[measured] Sr3ScB3O9 (R-3, hexagonal axes, 96 atoms per cell, diffraction): conventional cell volume = 1171 Å³, or 12.20 Å³ per atom
[measured] LiZrS2 (Ia (α-NaFeO2 type), R-3m, hexagonal axes, Z = 3, X-ray powder diffraction): conventional cell volume = 210.8 Å³, or 17.57 Å³ per atom
[measured] LaOBiS2 (tetragonal layered, CeOBiS2 type, P4/nmm, 10 atoms per cell, 300 K, synchrotron powder XRD): conventional cell volume = 229 Å³, or 22.90 Å³ per atom
[measured] TmBi2IO4 (P4/mmm, Z = 1, diffraction): conventional cell volume = 144.1 Å³, or 18.01 Å³ per atom
[measured] CaTa4O11 (calciotantite, P6322, Z = 2): conventional cell volume = 410.8 Å³, or 12.84 Å³ per atom
[measured] Sc3RhC4 (Immm, Z = 2, diffraction): conventional cell volume = 184.9 Å³, or 11.55 Å³ per atom
[measured] FeH4C3O5 (Pc, 52 atoms per cell, 296 K, diffraction): conventional cell volume = 541.5 Å³, or 10.41 Å³ per atom
[measured] PdH (NaCl type, Fm-3m, 8 atoms per cell, approximate value): conventional cell volume = 68.92 Å³, or 8.62 Å³ per atom
[measured] ZrAl4C4 (P-3m1, Z = 2, X-ray powder diffraction): conventional cell volume = 210.3 Å³, or 11.69 Å³ per atom
[measured] Sc6Ni16Ge7 (Mg6Cu16Si7 type, Fm-3m, 116 atoms per cell): conventional cell volume = 1561 Å³, or 13.46 Å³ per atom
[measured] FeP2O6 (C2/c, 72 atoms per cell, 295 K, diffraction): conventional cell volume = 870.6 Å³, or 12.09 Å³ per atom
[measured] ZrAl3 (L1_2, Pm-3m, 4 atoms per cell): conventional cell volume = 67.57 Å³, or 16.89 Å³ per atom
[measured] PbF4 (I4/mmm, 10 atoms per cell, diffraction): conventional cell volume = 144.8 Å³, or 14.48 Å³ per atom
[measured] Mo2B (CuAl2 type (C16), I4/mcm, 12 atoms per cell): conventional cell volume = 145.5 Å³, or 12.12 Å³ per atom
[measured] NbO (Pm-3m, Z = 3, 298 K): conventional cell volume = 74.68 Å³, or 12.45 Å³ per atom
[measured] Cr2ZnS4 (spinel, Fd-3m, Z = 8): conventional cell volume = 970.3 Å³, or 17.33 Å³ per atom
[measured] GaPO4 (P3121, Z = 3, 291 K, powder X-ray diffraction): conventional cell volume = 230.1 Å³, or 12.78 Å³ per atom
[measured] NiZr2 (CuAl2 (C16) type, I4/mcm, Z = 4, 298 K): conventional cell volume = 221.4 Å³, or 18.45 Å³ per atom
[measured] MoOF4 (P21/c, Z = 8, diffraction): conventional cell volume = 731.9 Å³, or 15.25 Å³ per atom
[measured] Ba3Ta2ZnO9 (P-3m1, Z = 1, powder XRD): conventional cell volume = 206 Å³, or 13.73 Å³ per atom
[measured] Na5Zr2MnF15 (Cmcm, Z = 4, 292 K, diffraction): conventional cell volume = 1211 Å³, or 13.16 Å³ per atom
[measured] PrRu4B4 (I41/acd, Z = 8, X-ray diffraction): conventional cell volume = 850.7 Å³, or 11.82 Å³ per atom
[measured] Co3Ti (Pm-3m, 4 atoms per cell, 295 K): conventional cell volume = 47.12 Å³, or 11.78 Å³ per atom
[measured] Zr4Pd2O (Fd-3m, 112 atoms per cell, diffraction): conventional cell volume = 1931 Å³, or 17.24 Å³ per atom